Simulation summary

formula; symmetry; case; method; remark; result; measured
CuAu-ordered GaSb0.5As0.5(1 1 2) surface; #115; -; DFT-r2SCAN; -; surface ionization energy 4.85 eV; -
orthorhombic perovskite InO3Y(1 0 0) surface; -; 2 O termination above YO, from the bulk band edges; DFT-r2SCAN; -; surface ionization energy 6.24 eV; -
O9Te2V2(0 1 0) surface; #43; -; DFT-r2SCAN; -; surface ionization energy 8.70 eV; -
Ba4Ti3O10; Fmm2; (010) surface; DFT-r2SCAN; -; surface ionization energy 3.28 eV; -
MgScSe4Y(0 0 1) surface; #74; half a plane of Mg termination above 2 Se, from the bulk band edges; DFT-HSE06; -; surface ionization energy 5.73 eV; -
K2LiInF6; Fm-3m; (100) surface; DFT-r2SCAN; -; surface ionization energy 7.38 eV; -
cubic antiperovskite ClNa3O(1 0 0) surface; -; Na2O termination above NaCl, from the bulk band edges; DFT-HSE06; -; surface ionization energy 5.05 eV; -
Be2SSe4Zn3(0 1 0) surface; #8; 7.6 Å film; HISS; -; surface ionization energy 6.83 eV; -
CaCl2·6H2O(0001) surface; #150; Cl termination above 3 H, from the bulk band edges; DFT-HSE06; -; surface ionization energy 9.17 eV; -
Sb4SSeTe4; -; sheet; DFT-PBEsol; doubtful; ionization energy 4.90 eV; -
B2MgO16S4(1 1 -1) surface; #15; O termination above O, O, S and MgO, from the bulk band edges; DFT-r2SCAN; -; surface ionization energy 9.93 eV; -
B2CoO6Sr2(0 0 1) surface; #12; Sr termination above 2 O, from the bulk band edges; r²SCAN+U; -; surface ionization energy 4.03 eV; -
Se9V2(1 1 -1) surface; #15; Se termination above Se and Se, from the bulk band edges; r²SCAN+rVV10; -; surface ionization energy 5.06 eV; -
Cs2F6Hf(01-11) surface; #164; 2 F termination above F, from the bulk band edges; DFT-HSE06; -; surface ionization energy 10.19 eV; -
In2S2Se; #166; ultrathin sheet, 2 layers; DFT (LDA); doubtful: the cells may differ in a second way, such as a distortion that only some of them made, so their differences needn't come from the stated change; surface ionization energy 6.38 eV; -
hexagonal perovskite Ba5O15Ta4(0001) surface; -; -; DFT-r2SCAN; -; surface ionization energy 4.97 eV; -
BiInSnTe4; -; ultrathin sheet; DFT-HSE06; doubtful; ionization energy 5.38 eV; -
Ag2CdGeSe2Te2(1 1 0) surface; #42; 9.2 Å film; DFT-HSE06; -; surface ionization energy 5.56 eV; -
Mg3BN3; P63/mmc; (11-20) surface, ending in Mg3BN3 over Mg3BN3, from the bulk band edges; DFT-r2SCAN; -; surface ionization energy 4.33 eV; -
Ga2O14P4Sr(0 0 1) surface; #2; half a plane of SrGa termination above O, from the bulk band edges; DFT-HSE06; -; surface ionization energy 6.87 eV; -
H2I3O9Rb(0 0 1) surface; #1; HO (out of HO2) termination above O, from the bulk band edges; DFT-HSE06; -; surface ionization energy 8.04 eV; -
GePb4Te5(1 1 0) surface; #79; 7.1 Å film; DFT-PBEsol; -; surface ionization energy 4.59 eV; -
S2Zr(0001) surface; #166; S termination above Zr, S and S, from the bulk band edges; DFT-HSE06; -; surface ionization energy 6.89 eV; S2Zr (P-3m1): surface ionisation energy = 6.9 eV (single crystal, (001) face, photoemission threshold)
LaNaO4Ti(0 0 1) surface; #129; Na termination above O, from the bulk band edges; DFT-r2SCAN; -; surface ionization energy 5.15 eV; -